{"formula": "barium hexafluorohafnate (BaHfF6)", "sg": "R-3, no. 148", "xc": "HSE06", "computed least direct gap [eV]": 9.74}
{"formula": "NaBa4CuO10C2", "sg": "I-42m, no. 121", "xc": "HSE06", "computed least direct gap [eV]": 3.55, "density [g/cm³]": 5.17, "energy above competing phases [meV/atom]": -30}
{"formula": "InYCa2S4", "sg": "C2/m, no. 12", "xc": "HSEsol", "computed least direct gap [eV]": 1.35, "density [g/cm³]": 3.67, "energy above competing phases [meV/atom]": 100}
{"formula": "AlZnCsSe3", "sg": "C2221, no. 20", "xc": "r2SCAN", "computed least direct gap [eV]": 3.29}
{"formula": "KC2N3", "sg": "Imm2", "xc": "HSE06", "computed least direct gap [eV]": 5.25}
{"formula": "TaSbO4", "sg": "Cc, no. 9", "xc": "HSE06", "computed least direct gap [eV]": 3.89, "measured": "TaSbO4 (Pna21): band gap = 3.7 eV (powder, diffuse reflectance)"}
{"formula": "cesium trivanadate (CsV3O8)", "sg": "P-3m1, no. 164", "xc": "r2SCAN", "computed least direct gap [eV]": 1.51}
{"formula": "CsSiI3", "sg": "R3m, no. 160", "xc": "HSE06", "computed least direct gap [eV]": 1.02, "computed band gap with spin-orbit coupling [eV]": 0.98}
{"formula": "Tl2SiF6", "sg": "F-43m", "xc": "r2SCAN", "computed least direct gap [eV]": 5.43}
{"formula": "SnP2S6", "sg": "R3, no. 146", "xc": "HSE06", "computed least direct gap [eV]": 2.40}
{"formula": "CsBrF", "sg": "I4/mmm, no. 139", "xc": "HSE06", "computed least direct gap [eV]": 3.81}
{"formula": "TiSc2O2S2", "sg": "P63/mmc, no. 194", "xc": "r2SCAN", "computed least direct gap [eV]": 0.25}
{"formula": "anhydrous sodium sulfate (Na2SO4)", "sg": "I-42d, no. 122", "xc": "PBE", "computed least direct gap [eV]": 4.79}
{"formula": "Nb2TlKO6", "sg": "R3m, no. 160", "xc": "HSE06", "computed least direct gap [eV]": 2.44, "computed band gap with spin-orbit coupling [eV]": 2.26}
{"formula": "Ag3K3P2", "sg": "R-3m, no. 166", "xc": "HSE06", "computed least direct gap [eV]": 1.92, "density [g/cm³]": 3.84}
{"formula": "Sn3P4O12F6", "sg": "P-1, no. 2", "xc": "HSE06", "computed least direct gap [eV]": 3.31}
{"formula": "SrNa2O2", "sg": "P-3m1, no. 164", "xc": "HSE06", "computed least direct gap [eV]": 4.27}
{"formula": "vanadia (V2O5)", "sg": "Fdd2, no. 43", "xc": "r2SCAN", "computed least direct gap [eV]": 3.21, "measured": "V2O5 (Pmmn): smallest direct gap = 2.3 eV (powder, diffuse reflectance)"}
{"formula": "CdDy2O4", "sg": "Fd-3m, no. 227", "xc": "HSE06", "remark": "4f levels left out", "computed least direct gap [eV]": 4.06}
{"formula": "strontium hexafluorozirconate (SrZrF6)", "sg": "Fm-3m, no. 225", "xc": "PBE", "computed least direct gap [eV]": 7.00}
{"formula": "TiCdLu2O6", "sg": "R3, no. 146", "xc": "HSE06", "computed least direct gap [eV]": 4.96}
{"formula": "Ba2Se2O7", "sg": "Pmc21, no. 26", "xc": "r2SCANh", "computed least direct gap [eV]": 5.28, "density [g/cm³]": 4.84}
{"formula": "potassium tetrafluoromanganate(III) (KMnF4)", "sg": "C2/c, no. 15", "xc": "r2SCAN+U", "computed least direct gap [eV]": 2.22}
{"formula": "SrAl2Si2O8", "sg": "P-3", "xc": "HSE06", "computed least direct gap [eV]": 6.83}